AlCl3 [Fddd] / HSE06 hybrid DFT / calculated direct gap E_g^dir: 6.53 eV
rock-salt calcium selenide / HSE06 hybrid DFT / calculated direct gap E_g^dir: 4.01 eV / calculated E_g^SOC: 2.82 eV / calculated lowest direct energy gap with spin–orbit effects: 3.89 eV; vs expt.: smallest direct gap = 4.9 eV (NaCl structure, 2 K, at X), band gap = 3.85 eV
SrC₂O₄·H₂O [P-1] / HSE06 hybrid DFT / calculated direct gap E_g^dir: 5.33 eV / calculated E_g^SOC: 5.33 eV
Ba₂CaNpS₆ [P2₁/c] / HSE06 hybrid DFT / calculated direct gap E_g^dir: 1.67 eV
NpSbBr₆ [C2] / r2SCAN+rVV10 / calculated direct gap E_g^dir: 1.87 eV / calculated E_g^SOC: 1.59 eV
NaIBr [C2/m] / HSE06 hybrid DFT / calculated direct gap E_g^dir: 2.23 eV / calculated E_g^SOC: 2.15 eV / calculated lowest direct energy gap with spin–orbit effects: 2.17 eV
FrYbTe₂ [R-3m] / HSE06 hybrid DFT / calculated direct gap E_g^dir: 0.81 eV
CsK₂TlCl₄ [P2/m] / r2SCAN+rVV10 / calculated direct gap E_g^dir: 4.48 eV / calculated E_g^SOC: 4.14 eV
TlPdH₂F₈ [P-1] / HSE06 hybrid DFT / calculated direct gap E_g^dir: 2.68 eV
Rb₂SmAcTe₄ [P2/m] / HSE06 hybrid DFT (remark: 4f levels left out) / calculated direct gap E_g^dir: 2.21 eV / calculated E_g^SOC: 1.90 eV / calculated lowest direct energy gap with spin–orbit effects: 1.92 eV
CsMg₄SbAs₂ [P4/mmm] / HSE06 hybrid DFT / calculated direct gap E_g^dir: 1.53 eV / calculated E_g^SOC: 1.43 eV / calculated lowest direct energy gap with spin–orbit effects: 1.43 eV
C₄H₁₀N₄S₂ [P2₁/c] / HSE06 hybrid DFT / calculated direct gap E_g^dir: 5.73 eV / calculated E_g^SOC: 5.71 eV